Task: estimate the PBEsol+DMFT at 600 K with a fixed double counting result for B20 FeGe (P213) (double counting: fixed, bands: pbesol, kelvin: 600).
Answer: magnetic-ion PDOS normalized to the total DOS at the poorer DMFT gap edge (0 when the gap is absent or determined by a wide band) 0.00 %

As measured, PdS (P42/m) has a band gap of 1.6 eV.
Task: estimate the HSE06 result for vysotskite (PdS).
Answer: calculated band gap 0.9 eV

Q: What does r2SCAN give for Y5Lu11O24 (C2, monoclinic)?
A: The elastic modulus c46 is -0.1 GPa.

Q: What does r2SCAN give for ZnCu3Ti8 (P4/mmm, tetragonal)?
A: The reflectivity (450 nm) is 55 %, the reflectivity (550 nm) is 61 %, the reflectivity (633 nm) is 59 % and the reflectivity (650 nm) is 59 %.

Task: estimate the r2SCAN result for La2BiInO7 (Imma).
Answer: E_f -2.5 eV/atom

Task: estimate the r2SCAN result for Zn2Sr2O2TeS (P3m1, trigonal) (for T = 300 K).
Answer: κ_ph 3.4 W/m·K, lattice contribution to thermal conductivity in the isotopically pure limit 3.4 W/m·K, polycrystalline lattice thermal conductivity (100 nm grain size) 2.4 W/m·K, lattice thermal diffusivity α_L 1.9 mm²/s, C_V/V 1.76 MJ/(m³ K) and anharmonic phonon line width in % of frequency (heat-capacity-weighted average) 2.2

In experiments on AlO(OH) (Pmn21), the bulk modulus is 162.9 GPa (single crystal, Brillouin scattering).
Task: estimate the r2SCAN+rVV10 result for AlO(OH) (Pmn21).
Answer: compression modulus 180 GPa

Q: What does r2SCAN+rVV10 give for amorphous Sb25As5Te45S25 (remark: a learned potential made the glass)?
A: The phonon heat capacity C_v(100 K) in the harmonic approximation is 0.189 kJ/(kg K), the phonon heat capacity C_v(150 K) in the harmonic approximation is 0.216 kJ/(kg K), the phonon heat capacity C_v(200 K) in the harmonic approximation is 0.229 kJ/(kg K), the phonon heat capacity C_v(250 K) in the harmonic approximation is 0.236 kJ/(kg K), the phonon heat capacity C_v(300 K) in the harmonic approximation is 0.240 kJ/(kg K) and the phonon heat capacity C_v(400 K) in the harmonic approximation is 0.244 kJ/(kg K).

Q: What does GW (G₀W₀@PBE) give for KH2PO3S (Cm, monoclinic)?
A: The calculated band gap is 7.4 eV.

Q: What does r2SCAN shifted to the HSE06 gap give for Hg7P6Br4 (P2_1/c, monoclinic)?
A: The calculated onset energy in excess of the band gap E_g is 0.44 eV, the absorption threshold for vertical transitions at α = 10 μm⁻¹ is 2.96 eV, the α_direct at λ = 589 nm is 0.00 per μm and the maximum theoretical PV efficiency for a 0.5-micrometer-thick absorber (direct absorption only) is 7.0 %.

Task: estimate the r2SCAN with HSE06 band edges result for a K-on-Ca antisite defect (K_Ca) in Ca6K2Si4O15 (P2/c, monoclinic) (Wyckoff position 2e at (0, 0.7, 0.25)) (remark: further charges may be stable).
Answer: transition level ε(0/−) measured from the VBM 1.40 eV and transition level ε(0/−) measured down from the CBM 5.26 eV

Task: estimate the r2SCAN result for Al4Co5Ge (P4/mmm, tetragonal).
Answer: E_f -0.4 eV/atom

Task: estimate the r2SCAN+rVV10 with HSE06 band edges result for a Mn-on-Sb substitution (Mn_Sb) in Sb2S3 (C2/m, monoclinic) (4i site, fractional coordinates 0.25, 0, 0.68, growth regime where this defect forms most readily).
Answer: defect formation energy of the -1 charge state for E_F at the valence band edge 1.34 eV and defect formation energy of the -2 charge state for E_F at the valence band edge 2.85 eV

Task: estimate the PBEsol result for CdMgSSe (P3m1, trigonal) (external pressure of 2 GPa).
Answer: min. optical phonon freq. at Γ (imag. as negative) 24.79 cm⁻¹, average electronic part of the relative permittivity 5.477 and long-wavelength index of refraction (isotropic average) 2.340

Q: What does r2SCAN+U give for α-CoNaO2?
A: The 1D u_rms(Na) at 298 K is 0.081 Å, the 1D u_rms(Co) at 298 K is 0.049 Å and the 1D u_rms(O) at 298 K is 0.062 Å.

Q: What does r2SCAN give for Nb2Ba6O11 (P1, triclinic) (remark: signs depend on the cell's orientation)?
A: The r22 (electronic contribution) is 0.18 pm/V, the r21 (electronic contribution) is 0.10 pm/V, the r32 (electronic contribution) is -0.17 pm/V, the r52 (electronic contribution) is 0.01 pm/V, the r61 (electronic contribution) is 0.06 pm/V and the r13 (electronic contribution) is -0.03 pm/V.